First-principles data

monoclinic As3Ga2In2Sb (space group C2, #5); HSE; computed energy gap 0.5 eV
cubic GeO8Sr6 (space group Fm-3m, #225); r²SCAN; m*_DOS (electrons) 0.40 m_e; N_c at 300 K 6.4e+18 cm⁻³; energy distance from the lowest conduction band to the next 2.08 eV; effective mass of holes 1.5 m_e; density of states effective mass of holes 7.8 m_e; valence-band effective DOS at 300 K 5.5e+20 cm⁻³
EuGeBr4 (space group C2); r²SCAN+rVV10; shortest Ge–Br bond length 2.58 angstrom; shortest Eu–Br bond length 2.99 angstrom
monoclinic BrO4PbTc (space group C2/m, #12); r²SCAN+SOC; spin splitting ΔE_VB 0.00 meV; valence-band spin-splitting coefficient α 0.00 eV Å; magnitude of the conduction-band spin splitting 0.00 meV; spin-splitting coefficient α_CB 0.00 eV Å
K3PaSe4 (space group Cmmm); HSE; computed minimum vertical gap between the valence and conduction bands 2.48 eV; computed energy gap including spin-orbit interaction 2.01 eV; computed direct gap E_g,dir with spin-orbit coupling included 2.30 eV
trigonal Hf2N3Y (space group P-3m1, #164); PBEsol+SOC; bulk resistivity at room temperature 13 μΩ cm
Pnma CaTiO3(100)/P4_2/mnm TiO2(100) junction; r²SCAN+rVV10; W_sep 1.52 J/m²; shortest interfacial contact distance 1.84 angstrom; interface dipole potential -1.68 eV
tetragonal Ag4Au (space group I4/m, #87); SevenNet-l3i5 (machine-learned potential) (remark: without LO-TO splitting); highest-frequency Γ mode without LO–TO splitting 137 cm^-1
Bi2BrClO2, two-dimensional crystal, under an in-plane biaxial strain of +2%; GGA-PBEsol; computed energy gap 2.4 eV
rhombohedral AgAlS2 (space group R3m, #160); HSE; computed minimum direct band gap 2.825 eV; median photon energy of the optical transitions 7.134 eV [experiment: AgAlS2 (I-42d): band gap = 3.13 eV (single crystal, room-temperature gap)]
1L-In2Se3-tet/1L-HfS3; r²SCAN+rVV10 with HSE06 band edges; conduction-band offset (In2Se3-tet minus HfS3) 0.627 eV
orthorhombic InLaO3 (space group Pnma, #62); r²SCAN, of the electrons alone, at long wavelengths; Δn 0.034; refractive index n 2.116